When O6SrTa2 (Pnma) is measured, a = 11.013, b = 7.632, c = 5.621 Å (diffraction, on the paper's own axes).
Q: What does PBE+D3 give for α-O6SrTa2?
A: The lattice constant a is 11.079 Å, the lattice constant b is 7.653 Å and the lattice constant c is 5.623 Å.

Task: estimate the r2SCAN+D3(BJ) result for C18H14O2Se2 (P-1).
Answer: lattice constant a 3.859 Å, lattice constant b 10.03 Å, lattice constant c 10.79 Å, density 1.826 g/cm³, mean distance to the nearest neighbour 1.174 Å and shortest distance from C to its first shell of neighbours 1.083 Å

Task: estimate the PBEsol result for scandium carbide (Sc2C) (Pnnm).
Answer: lattice constant a 5.424 Å, lattice constant b 5.487 Å, lattice constant c 3.321 Å, density 3.425 g/cm³ and mean distance to the nearest neighbour 2.280 Å

In experiments on TaC (Fm-3m), a = 4.45 Å.
Task: estimate the optB86b-vdW result for rock-salt TaC (Fm-3m).
Answer: lattice constant a 4.462 Å

Task: estimate the r2SCAN result for the Sc-Ir-Co-In compound ScIrCoIn (F-43m).
Answer: lattice constant a 6.312 Å

Q: What does r2SCAN give for Ti3Si4C7 (R3m) (+0.8% biaxial strain in the (0001) plane)?
A: The lattice constant a is 3.191 Å, the lattice constant c is 55.47 Å, the density is 3.464 g/cm³, the mean distance to the nearest neighbour is 1.931 Å, the shortest distance from C to its first shell of neighbours is 1.883 Å and the longest distance from C to its first shell of neighbours is 2.085 Å.

Q: What does r2SCAN give for CaBi2O6 (P42/mnm)?
A: The lattice constant a is 5.013 Å and the lattice constant c is 10.11 Å.

Task: estimate the r2SCAN result for S on the N site (SN) (site 4 of 4) in scandium gallium nitride (Sc6GaN7) (C2/m) (1-in-21 replacement).
Answer: lattice constant a 10.53 Å, lattice constant b 3.185 Å, lattice constant c 9.568 Å, mean distance from the doped site to its 6 nearest neighbours 2.425 Å and change in volume per atom 2.518 %